Cu3ZnCr4O12 in Im-3
functional: r2SCAN+U
largest spin magnetic moment in an atom-centered sphere: 2.07 μB
energy of the lowest competing magnetic order relative to the lowest altermagnetic order: -13 meV per magnetic atom

Rb2FeSbF6 in I4/mmm
functional: r2SCAN+U
largest spin magnetic moment in an atom-centered sphere: 3.38 μB

Ce3AlVS7 in P63
functional: DFT-r2SCAN
largest spin magnetic moment in an atom-centered sphere: 2.18 μB
mean spin-splitting energy over the uppermost 1 eV of the occupied bands: 0.002 eV
avg. spin splitting (CBM to CBM + 1 eV): 0.004 eV
energy of the lowest competing magnetic order relative to the lowest altermagnetic order: -0.7 meV per magnetic atom

CaBi2FeO6 in R3
functional: r2SCAN+U
largest spin magnetic moment in an atom-centered sphere: 3.95 μB

AgBiCuF6 in C2/c
functional: r2SCAN+U
largest spin magnetic moment in an atom-centered sphere: 0.79 μB

Cu2MnGeTe2S2 in Fmm2
functional: DFT-r2SCAN
largest spin magnetic moment in an atom-centered sphere: 4.16 μB

D019 WCo3 in P63/mmc
functional: DFT-r2SCAN
largest spin magnetic moment in an atom-centered sphere: 1.13 μB

CsVBr3 in P63/mmc
functional: r2SCAN+U+rVV10
largest spin magnetic moment in an atom-centered sphere: 2.54 μB
energy of the lowest competing magnetic order relative to the lowest altermagnetic order: -0.6 meV per magnetic atom
measured: ordered moment = 1.87 μB (for V, neutron diffraction)

flinkite (Mn3(AsO4)(OH)4)
functional: r2SCAN+U
largest spin magnetic moment in an atom-centered sphere: 4.23 μB
mean spin-splitting energy over the uppermost 1 eV of the occupied bands: 0.001 eV
avg. spin splitting (CBM to CBM + 1 eV): 0.00 eV
energy of the lowest competing magnetic order relative to the lowest altermagnetic order: 0.7 meV per magnetic atom

LaCo2CmO6 in Pmc21
functional: r2SCAN+U
largest spin magnetic moment in an atom-centered sphere: 6.41 μB

MgCoRhGa in F-43m
functional: DFT-r2SCAN
largest spin magnetic moment in an atom-centered sphere: 1.34 μB

NbCoRu2 in P4/mmm
functional: DFT-r2SCAN
largest spin magnetic moment in an atom-centered sphere: 1.44 μB

FeCuSb2 in P-3m1
functional: DFT-r2SCAN
largest spin magnetic moment in an atom-centered sphere: 2.59 μB

Sr2MnSn2O8 in C2/m
functional: r2SCAN+U
largest spin magnetic moment in an atom-centered sphere: 2.68 μB

ordered Sr0.75Ca0.25CuO2 in Pmmm
functional: r2SCAN+U
largest spin magnetic moment in an atom-centered sphere: 0.56 μB

Ag2MnBr5 in Cm
functional: r2SCAN+U+rVV10
largest spin magnetic moment in an atom-centered sphere: 4.47 μB

Nb2Fe3Zn in R-3m
functional: DFT-r2SCAN
largest spin magnetic moment in an atom-centered sphere: 2.39 μB

V3RuIr2 in P4/mmm
functional: DFT-r2SCAN
largest spin magnetic moment in an atom-centered sphere: 0.70 μB

Mn5Ru6Si in Immm
functional: DFT-r2SCAN
largest spin magnetic moment in an atom-centered sphere: 3.55 μB

Mn(SeO4)2 in C2/m
functional: r2SCAN+rVV10
largest spin magnetic moment in an atom-centered sphere: 2.57 μB

Ca2CoRhO6 in P-1
functional: r2SCAN+U
largest spin magnetic moment in an atom-centered sphere: 2.90 μB

TiAu4 in I4/m
functional: DFT-r2SCAN
largest spin magnetic moment in an atom-centered sphere: 0.57 μB

SrFe2Sn2 in Pmmn
functional: DFT-r2SCAN
largest spin magnetic moment in an atom-centered sphere: 2.99 μB

YFeGe2O7 in C2/m
functional: r2SCAN+U
largest spin magnetic moment in an atom-centered sphere: 4.01 μB

Ca2CoB10 in Pbam
functional: DFT-r2SCAN
largest spin magnetic moment in an atom-centered sphere: 0.87 μB
energy of the lowest competing magnetic order relative to the lowest altermagnetic order: -50 meV per magnetic atom

PbFeZr(PO4)3 in R3c
functional: r2SCAN+U
largest spin magnetic moment in an atom-centered sphere: 4.03 μB
mean spin-splitting energy over the uppermost 1 eV of the occupied bands: 0.009 eV
avg. spin splitting (CBM to CBM + 1 eV): 0.00 eV
energy of the lowest competing magnetic order relative to the lowest altermagnetic order: 6.1 meV per magnetic atom

MgCo2Ge in Fm-3m
functional: DFT-r2SCAN
largest spin magnetic moment in an atom-centered sphere: 0.89 μB

LaY11 in P6/mmm
functional: DFT-r2SCAN
largest spin magnetic moment in an atom-centered sphere: 0.37 μB

Mn2In9 in P21/c
functional: DFT-r2SCAN
largest spin magnetic moment in an atom-centered sphere: 3.82 μB
mean spin-splitting energy over the uppermost 1 eV of the occupied bands: 0.075 eV
avg. spin splitting (CBM to CBM + 1 eV): 0.077 eV
maximum current spin polarization: 14 %
energy of the lowest competing magnetic order relative to the lowest altermagnetic order: 2.2 meV per magnetic atom

V2WPt8 in C2/m
functional: DFT-r2SCAN
largest spin magnetic moment in an atom-centered sphere: 1.30 μB

Sr2MnWO6 in P21/c
functional: r2SCAN+U
largest spin magnetic moment in an atom-centered sphere: 4.20 μB
energy of the lowest competing magnetic order relative to the lowest altermagnetic order: -2.6 meV per magnetic atom
measured: ordered moment = 4.54 μB (for Mn, 2.4 K, neutron powder diffraction)

Mn2SnV3(PO4)6 in P1
functional: r2SCAN+U
largest spin magnetic moment in an atom-centered sphere: 4.34 μB